r2SCAN+rVV10 predicts that Ca6Bi3O (Cmc21) has a saturation magnetisation μ_0M_s of 0.020 T and a spin polarization P at the Fermi energy of 13 %. r2SCAN+rVV10 predicts that In1 K3 Np2 S6 (C2/m) has a saturation magnetisation μ_0M_s of 0.30 T. r2SCAN+rVV10 predicts that Bi3 Ca2 Sr3 (P63/mcm) has a saturation magnetisation μ_0M_s of 0.041 T and a spin polarization P at the Fermi energy of 27 %. DFT-r2SCAN predicts that Al2 Fe1 Rh4 Zn1 (P4/mmm) has a saturation magnetisation μ_0M_s of 0.50 T and a spin polarization P at the Fermi energy of -10 %. r2SCAN+U predicts that KTP-type KVO(PO4) has a saturation magnetisation μ_0M_s of 0.11 T. In experiments on Co9 Gd1 Si4 (I4/mcm), the saturation moment per atom is 0.3581 μB (polycrystal, 3 K, SQUID magnetometry). DFT-r2SCAN gives Co9 Gd1 Si4 (I4/mcm) a saturation magnetisation μ_0M_s of 1.18 T and a spin polarization P at the Fermi energy of 52 %. DFT-r2SCAN gives Mn1 Ni1 Rh1 Zn1 (F-43m) a saturation magnetisation μ_0M_s of 1.02 T and a spin polarization P at the Fermi energy of 7 %. DFT-r2SCAN gives Ta4V9 (R-3m) a saturation magnetisation μ_0M_s of 0.060 T and a spin polarization P at the Fermi energy of -17 %. DFT-r2SCAN gives VGe2 (Fddd) a saturation magnetisation μ_0M_s of 0.045 T and a spin polarization P at the Fermi energy of 1 %. DFT-r2SCAN gives As2 Ni13 (P-1) a saturation magnetisation μ_0M_s of 0.47 T and a spin polarization P at the Fermi energy of -65 %. DFT-r2SCAN gives Zr3V3N (Fd-3m) a saturation magnetisation μ_0M_s of 0.009 T and a spin polarization P at the Fermi energy of -35 %. r2SCAN+rVV10 gives Fr2AmBr4 (I4/mmm) a saturation magnetisation μ_0M_s of 0.26 T.